Calculated properties

When ThOs2P2 (space group Pnma) is calculated with HSE06, the calculated min. direct gap is 0.74 eV and the calculated band gap including spin-orbit coupling is 0.59 eV.

We ran HSE06 on Sr2TiO(AsO4)2 (space group Cc) and found that its calculated min. direct gap is 4.82 eV and its calculated band gap including spin-orbit coupling is 4.80 eV.

When SrBi2Te4 (space group R-3m) is calculated with HSE06, the calculated min. direct gap is 1.12 eV.

When Na2TmYTe4 (space group P2/m) is calculated with r²SCAN+rVV10 (remark: 4f levels left out), the calculated min. direct gap is 1.48 eV, the calculated band gap including spin-orbit coupling is 1.18 eV and the calculated smallest direct gap including spin–orbit coupling (SOC) is 1.18 eV.

We ran HSE06 on Na6Be8O11 (space group P-1) and found that its calculated min. direct gap is 5.39 eV and its calculated band gap including spin-orbit coupling is 5.35 eV.

When Fe3GaO6 (space group Pna21) is calculated with HSE06, the calculated min. direct gap is 3.45 eV, the calculated density is 5.25 g cm⁻³ and the E_compound − E_competing phases is 11 meV atom⁻¹.

When AlSbO4 (space group I41md) is calculated with r²SCAN+rVV10, the calculated min. direct gap is 2.39 eV.

Measurements on ZrGeTe4 (Cmc21) find an optical gap of 0.5 eV (roughly, an indirect gap, at room temperature, from a Tauc plot, on bulk flakes). We ran HSE06 on ZrGeTe4 (space group Cmc21) and found that its calculated min. direct gap is 0.86 eV and its calculated band gap including spin-orbit coupling is 0.64 eV.

We ran HSE06 on C16H16FNO3 (space group P21) and found that its calculated min. direct gap is 3.46 eV and its calculated band gap including spin-orbit coupling is 3.44 eV.

We ran HSE06 on Ba(AsF6)2 (space group P1) and found that its calculated min. direct gap is 8.10 eV and its calculated band gap including spin-orbit coupling is 8.06 eV.

We ran HSE06 on CsDySiS4 (space group P212121) (remark: 4f levels left out) and found that its calculated min. direct gap is 3.99 eV and its calculated band gap including spin-orbit coupling is 3.94 eV.

We ran PBE+D3 on K2ReH9 (space group P-62m) and found that its calculated min. direct gap is 5.30 eV.

When RbCuRuCl6 (space group C2) is calculated with HSE06, the calculated min. direct gap is 1.80 eV.

We ran HSE06 on C9H10BrNO4S (space group P-1) and found that its calculated min. direct gap is 4.81 eV and its calculated band gap including spin-orbit coupling is 4.73 eV.

We ran HSE06 on C15H12Cl2N2O3 (space group Cc) and found that its calculated min. direct gap is 3.28 eV and its calculated band gap including spin-orbit coupling is 3.28 eV.

When La6AmO12 (space group R-3) is calculated with HSE06, the calculated min. direct gap is 1.99 eV.

We ran HSE06 on Na4MgWO6 (space group C2/c) and found that its calculated min. direct gap is 5.14 eV and its calculated band gap including spin-orbit coupling is 5.01 eV.

We ran GW (G₀W₀@r²SCAN) on Mg2B2O5 (space group P21/c) and found that its calculated min. direct gap is 8.98 eV, its renormalisation factor Z at the valence-band maximum is 0.81 and its quasiparticle weight at the conduction band minimum is 0.87.

We ran HSE06 on HgAl4As4S (space group R3m) and found that its calculated min. direct gap is 2.02 eV and its calculated band gap including spin-orbit coupling is 1.93 eV.

We ran HSE06 on Sr2NF (space group R3m) and found that its calculated min. direct gap is 2.57 eV and its calculated band gap including spin-orbit coupling is 2.44 eV.

We ran r2SCAN on SrReN3 (space group C2/c) and found that its calculated min. direct gap is 2.38 eV and its calculated band gap including spin-orbit coupling is 2.29 eV.

When Rb2La2US6 (space group C2/m) is calculated with HSE06, the calculated min. direct gap is 2.75 eV.

We ran HSE06 on K3Ce3MgSe8 (space group R-3m) and found that its calculated min. direct gap is 1.37 eV.

When Ag2NiBr6 (space group P21/c) is calculated with HSE06, the calculated min. direct gap is 0.55 eV.